Simulation summary

According to PBEsol, Heusler Au₂InY [Fm3̄m, no. 225] (remark: without LO-TO splitting) has a highest phonon wavenumber at q = 0 (without LO–TO splitting) of 152 cm^-1.
At the LDA level, RuIr [P4/mmm] (remark: without LO-TO splitting) shows a highest phonon wavenumber at q = 0 (without LO–TO splitting) of 179 cm^-1.
At the SevenNet-l3i5+D3(BJ) (machine-learned potential) level, F₈Mg₃Zn [Pmmm, no. 47] (remark: without LO-TO splitting) shows a highest phonon wavenumber at q = 0 (without LO–TO splitting) of 512 cm^-1.
At the PET-OMAD-S (machine-learned potential) level, PbSSeSn [R3m, no. 160] (remark: without LO-TO splitting) shows a highest phonon wavenumber at q = 0 (without LO–TO splitting) of 183 cm^-1.
According to PBEsol, wurtzite TeZn [P6₃mc, no. 186] (remark: without LO-TO splitting) has a highest phonon wavenumber at q = 0 (without LO–TO splitting) of 185 cm^-1. Measurements on TeZn (zinc blende, F-43m) find a highest zone-centre phonon of 177 cm⁻¹ (single crystal, 300 K, off-resonance Raman).
According to PET-OMAD-S (machine-learned potential), beta′-AgCd (remark: without LO-TO splitting) has a highest phonon wavenumber at q = 0 (without LO–TO splitting) of 138 cm^-1.
According to PBEsol, PdS [P4₂/mmc, no. 131] (remark: without LO-TO splitting) has a highest phonon wavenumber at q = 0 (without LO–TO splitting) of 415 cm^-1. When PdS (tetragonal PdS, P42/m) is measured, the highest zone-centre phonon is 400.1 cm⁻¹ (ceramic, 10 K, Raman scattering).
According to HSE06, AuBa₂Sb [Fm3̄m, no. 225] (remark: without LO-TO splitting) has a highest phonon wavenumber at q = 0 (without LO–TO splitting) of 95 cm^-1.
According to PET-OMat-S+D3(BJ) (machine-learned potential), SeZn ((111)-plane biaxial strain: -2%) (remark: without LO-TO splitting) has a highest phonon wavenumber at q = 0 (without LO–TO splitting) of 219 cm^-1. Measurements on unstrained SeZn (zinc blende, F-43m) find a highest zone-centre phonon of 205 cm⁻¹ (powder, 300 K, Raman scattering).
At the PBEsol level, Sc2PC2 [I4/mmm] (remark: without LO-TO splitting) shows a highest phonon wavenumber at q = 0 (without LO–TO splitting) of 914 cm^-1.
At the PBEsol level, VWCP [R3m] (remark: without LO-TO splitting) shows a highest phonon wavenumber at q = 0 (without LO–TO splitting) of 704 cm^-1.
At the PBEsol level, Li3GaF6 [C2/m] (remark: without LO-TO splitting) shows a highest phonon wavenumber at q = 0 (without LO–TO splitting) of 543 cm^-1.